Computed values

compound  space group  case  functional  remark  result  observed
AuAlTe2  I-42d  -  DFT-HSE06  -  computed smallest direct gap 1.19 eV  -
ferroelectric orthorhombic ZrO2  -  (001) in-plane biaxial strain of -0.5%  DFT (LDA)  doubtful  electron effective mass 1.23 mₑ  -
Eu4NiPt3  Pmm2  -  DFT-r2SCAN  -  volume 24.0 Å³ per atom  -
TiGeO4  Pnc2  at the lattice parameters of SnGeO4  HSE03  -  computed lowest direct bandgap 3.403 eV  -
PbTiO3  R-3  -  r2SCAN+rVV10  -  G 31 GPa; elastic modulus 75 GPa  PbTiO3 (P4mm): Young's modulus = 81 GPa (298 K)
Pt  Fm-3m  -2.4% uniaxial strain along [110], other dimensions held  DFT-r2SCAN  -  computed band gap 0.00 eV  unstrained Pt (Fm-3m): band gap = 0 eV (a metal, no gap)
AgZn2GaTe4  I-4  -  DD-r2SCANH with spin-orbit coupling  -  computed band gap 1.22 eV  -
rock-salt ZrS  -  -  DFT-r2SCAN  -  magnetic moment 0.00 Bohr magnetons per atom  -
AlAs with 40% GaAs, doped with 10^19.3 cm⁻³ Be, grown at 600 °C with anion share 0.66 and 10^−1 bar of hydrogen, annealed at 450 °C  -  -  Ours   (r2SCAN)  -  log₁₀ of the free-hole density nh in cm⁻³ 19.30; μ − μ_sat -0.178 eV  -
Mn7O12  P-1  -  DFT-r2SCAN  -  largest atomic magnetic moment 3.95 μB; net magnetization 0.00 T; energy gain of the FM state over the most stable alternative spin configuration -30 meV per magnetic atom  -
α-V2O5  -  atomically thin sheet, N = 2 layers  PBE+D3(BJ)  -  cleavage energy Ecl 0.43 J/m²  -
FePd2Au  P4/mmm  -  DFT-r2SCAN  -  density 12.80 g/cm^3; ΔE vs. competing phases -21 meV atom⁻¹; cohesion energy 4.23 eV atom⁻¹; N(EF) 0.38 per eV per atom  -
InGaAlP3  P3m1  -  RPBE  -  directional harmonic mean hole mass ⟨1/mh*⟩⁻¹ 0.241 mₑ  -
Ca2BC2N2(CN)  Imm2  -  DFT-r2SCAN  -  density 2.15 g/cm^3; cohesion energy 5.63 eV atom⁻¹  -
CuNiMn3O8  R3m  -  r2SCAN+U  -  density 5.00 g/cm^3; ΔE vs. competing phases 66 meV atom⁻¹; N(EF) 0.29 per eV per atom  -
NaMgP  Pnma  gap: HSE06, wavelength: 400, thickness: 500  DFT-r2SCAN  -  computed Kane energy at the minimum direct band gap 7.40 eV  -
CoTe  P6_3/mmc  -  DFT (LDA)  -  lowest optical phonon frequency at Γ (imaginary shown as negative) 109.4 cm^-1  -
RhTeCl  R3m  -  r2SCAN+rVV10  -  formation energy from the elements -0.70 eV atom⁻¹  -
LiMgPdCd  F-43m  -  PET-OMat-S (machine-learned potential)  -  incompressibility 65 GPa  -
Sr2Ta2O7  Cmc2_1  -  DFT-r2SCAN  -  optical permittivity ε_opt 4.12; minimum optical phonon frequency at q = 0 21 cm^-1; highest phonon frequency at Γ with the non-analytical term correction 879 cm^-1; average polar-mode frequency ⟨ω⟩ 29 cm^-1  -
La4Pt11Au3  R-3m  -  DFT-r2SCAN  -  incompressibility 161 GPa  -
B2 ScAg  Pm-3m  -  PBEsol, Reuss's bound at 300 K  -  PBEsol Reuss bulk modulus KR at 300 K 87 GPa  -
VFe2Cd  Fm-3m  -  DFT-PBEsol  doubtful  lowest optical phonon frequency at Γ (imaginary shown as negative) 179.0 cm^-1  -
alpha-Ca  -  -  MEAM (force field)  -  volume 43.4 Å³ per atom  volume = 43.34 Å³/atom (diffraction)